DFT results

[TM] Mg6SnSSe6 (R3m) (remark: doubtful: it includes the strain energy of another functional's geometry): formation energy per atom = -1.19 eV atom⁻¹
[MACE-MPA-0 (machine-learned potential)] Sc5Sb4O (Immm): lowest optical-branch frequency at the BZ center (negative for an imaginary mode) = -211.4 cm^-1
[r2SCAN+rVV10 with HSE06 band edges] Ge2TeSe (R3m), substitutional nitrogen on the selenium site, in the growth that favours it most: E_form (EF at midgap) = 1.91 eV
[r²SCAN] RhPd2Ga3 (P4/mmm): nearest-neighbour bond length d(Rh–Ga) = 2.61 angstrom, nearest-neighbour bond length d(Pd–Ga) = 2.65 angstrom
[r2SCAN+rVV10] C10H20I2N2O2Si2 (P21/c): electron DOS mass mde = 19 m_e, effective density of states at the conduction band edge at 300 K = 2e+21 cm⁻³, energy of the next conduction band above the lowest one = 0.00 eV, DOS effective mass m*_DOS (holes) = 26 m_e, effective valence band density of states (300 K) = 3.3e+21 cm⁻³, energy spacing of the two uppermost valence bands = 0.00 eV
[r²SCAN] Ti3Ni3Ge2Si (P-62m): magnetic polarization J = 0.030 T, spin polarisation at the Fermi level = -36 %
[r²SCAN] CoPdZn2 (I4/mmm): net magnetic moment μ = 0.00 μ_B/atom
[r2SCAN+rVV10] Mg(SH)I (P63mc): valence-band hole effective mass within the ab plane = 1.2 m_e, effective hole mass along the crystallographic c axis = 11 m_e
[HSE] Hg3ZnS4 (P-43m): calculated direct band gap = 1.04 eV, calculated Eg (with SOC) = 1.04 eV, calculated minimum direct band gap with spin-orbit coupling = 1.04 eV
[r²SCAN] Sc7Pd3 (P63mc): nearest-neighbour bond length d(Sc–Pd) = 2.68 angstrom
[r2SCAN+D3(BJ)-ATM] RbZnInBr6 (P312) (remark: without LO-TO splitting): top zone-centre optical mode = 198 cm^-1
[r²SCAN] Ni5Zn2As (I4/mmm): calculated band gap = 0.00 eV
[r²SCAN] TlPtF6 (R-3): energy spacing of the two uppermost valence bands = 0.38 eV
[LAK] Ag3CuS2 (I41/amd): calculated direct band gap = 0.77 eV; vs expt.: band gap = 1.05 eV (room-temperature tetragonal, powder, 300 K, diffuse reflectance)
[r²SCAN] K3Nb3O6(BO3)2 (P31m) (remark: signs depend on the cell's orientation): second-order nonlinear coefficient d33 = 16.8 pm/V, second-order nonlinear coefficient d31 = 3.48 pm/V, second-order nonlinear coefficient d11 = 1.97 pm/V
[r²SCAN] Nd2Ni12As7 (P-6) (remark: 4f levels left out): calculated band gap = 0.00 eV
[r2SCAN+rVV10 with HSE06 band edges] alpha-BeI2 (Ibam), interstitial H: transition level ε(−/+) measured from the VBM = 1.62 eV, transition level ε(−/+) measured down from the CBM = 3.16 eV
[strained cells' levels (r2SCAN, without spin-orbit coupling)] CdZnTe2 (I-42d): valence-band deformation potential = 1.9 eV
[SevenNet-l3i5 (machine-learned potential)] Ta4NbBi (Amm2) (remark: doubtful: it relaxed to a cell whose proportions differ from the given one's by over 8%): bulk modulus B0 = 169 GPa
[a hydrogen-like model (on r2SCAN's band mass)] Ca3Mg2Cu2P4 (P-3m1), interstitial N (remark: a hydrogen-like estimate): acceptor ionization energy = 0.02 eV, depth of the deepest CTL from the closest band edge = 0.02 eV
[r2SCAN+rVV10 with HSE06 band edges] Sb2S3 (C2/m), antimony-on-sulfur antisite, site 4i at 0.43 0 0.15, in the growth that favours it most: formation energy at the VBM for charge state +1 = -0.62 eV, formation energy at the VBM for charge state 0 = 0.80 eV, formation energy at the VBM for charge state -1 = 1.91 eV
[r²SCAN] Mg2In5 (C2/c): average partial charge on magnesium by Bader partitioning = 1.39 e, average partial charge on indium by Bader partitioning = -0.56 e
[r²SCAN] Nb4ZnSnC2 (P-6m2): average partial charge on niobium by Bader partitioning = 1.27 e, average partial charge on zinc by Bader partitioning = -0.65 e, average partial charge on tin by Bader partitioning = -0.66 e, average partial charge on carbon by Bader partitioning = -1.89 e
[r2SCAN+U] K4CuSi2O7 (P-1): net magnetic moment μ = 0.00 μ_B/atom
[r²SCAN] La4PdSi3 (Pmm2): relative change in magnetic moment per unit volumetric strain, (dM/M)/(dV/V) = 0.03, bulk modulus = 63.5 GPa
[r²SCAN] Cr3GaC2 (P63/mmc): formation energy per atom = -0.06 eV atom⁻¹
[r²SCAN] ZrO2 (Pnma), at 300 K: wavenumber below which vibrational modes carry 50% of the heat current = 86 cm^-1, wavenumber below which vibrational modes carry 90% of the heat current = 250 cm^-1
[r2SCAN with HSE06 band edges] Sr/InP (110) stack (remark: this method failed a lab check: a barrier's change between two contacts on one III–V crystal; this method failed a lab check: a barrier's change between two nitrides or other such compounds on Si or Ge): Schottky barrier to the conduction band = 0.15 eV, Schottky barrier to the valence band = 1.19 eV
[HSE] Cd2Y (Fd-3m): calculated band gap = 0.00 eV
[GAM] CsAgBr2I (I4/mmm): formation energy per atom = -0.92 eV atom⁻¹
[SG4] TaMoW2 (P2/m): calculated band gap = 0.00 eV
[r²SCAN] Ag6(AsF6)F6 (R-3): F_vib(50 K) = 38 meV/atom, F_vib(100 K) = 33 meV/atom, F_vib(200 K) = 10 meV/atom, F_vib(298 K) = -22 meV/atom, F_vib(600 K) = -160 meV/atom, F_vib(1000 K) = -402 meV/atom